DFT results

cubic NaPr₃Te₄ in #221 was studied in r2SCAN+rVV10, where its volume per atom equals 32.5 A^3/atom.

Within r2SCAN+U, tetragonal MgMnTaO₆ in #102 is found to have a volume per atom of 10.6 A^3/atom.

Within r²SCAN, cubic cesium heptafluoroxenate in #198 is found to have a volume per atom of 17.2 A^3/atom.

BaSr7 in P-6m2 was studied in r²SCAN, where its volume per atom equals 58.1 A^3/atom.

Within HSE, Lu2CdS4 in Fd-3m is found to have a volume per atom of 24.4 A^3/atom. Measurements on it find a volume of 23.41 Å³/atom (diffraction).

orthorhombic ScFeC₂ in #38 (+0.8% (001) biaxial strain) was studied in GGA-PBEsol, where its volume per atom equals 10.4 A^3/atom.

monoclinic W₂Se₃S₄ in #5 was studied in r2SCAN+rVV10, where its volume per atom equals 23.2 A^3/atom.

orthorhombic AgScZr₂ in #25 was studied in LDA, where its volume per atom equals 20.2 A^3/atom.

Within r²SCAN, rhombohedral Y₂Hf₂Ir₃ in #166 is found to have a volume per atom of 20.9 A^3/atom.

C10H16N4O2 in P-1 was studied in r2SCAN+rVV10, where its volume per atom equals 8.0 A^3/atom.

trigonal RuNiCu in #156 was studied in HSE, where its volume per atom equals 12.1 A^3/atom.

Within HSE06+D3, trigonal W₃S₂Se₂Te₂ in #156 (at 0.5 GPa) is found to have a volume per atom of 21.1 A^3/atom.

Within r²SCAN, trigonal FePd₂ in #164 is found to have a volume per atom of 14.2 A^3/atom.

rhombohedral ordered Ge₀.₄Sn₀.₆ in #160 (+4.5% (0001) biaxial strain) was studied in SG4, where its volume per atom equals 31.6 A^3/atom.

Within r²SCAN, tetragonal CrPd₄CuGa₂ in #123 is found to have a volume per atom of 14.2 A^3/atom.

Within r²SCAN, orthorhombic TiBi₂ in #70 is found to have a volume per atom of 24.3 A^3/atom.

tetragonal Au₄Ge in #125 was studied in HSEsol, where its volume per atom equals 17.9 A^3/atom.

Within GGA-PBEsol, rhombohedral GeSb₃ in #166 is found to have a volume per atom of 27.3 A^3/atom.

Within SevenNet-0+D3(BJ) (machine-learned potential), alpha-carbon tetrafluoride in #15 (at 4 GPa) is found to have a volume per atom of 10.9 A^3/atom. Experimentally, CF4 (C2/c) at ambient pressure has a volume of 13.28 Å³/atom (diffraction).

orthorhombic tin(II) telluride in #62 was studied in r2SCAN+rVV10, where its volume per atom equals 32.2 A^3/atom. As measured, SnTe (Fm-3m) has a volume of 31.55 Å³/atom (diffraction).

hexagonal TaRh₃Ge₃ in #194 was studied in r²SCAN, where its volume per atom equals 16.3 A^3/atom.

monoclinic Cu₂HgPbSe₂Te₂ in #5 was studied in GGA-PBEsol, where its volume per atom equals 27.5 A^3/atom.

Within r²SCAN, ScZr2AgCu2Al3 in Amm2 is found to have a volume per atom of 17.3 A^3/atom.

Within HSE, cubic ordered Zr₀.₇₅Ti₀.₂₅Se₂ in #215 is found to have a volume per atom of 23.1 A^3/atom.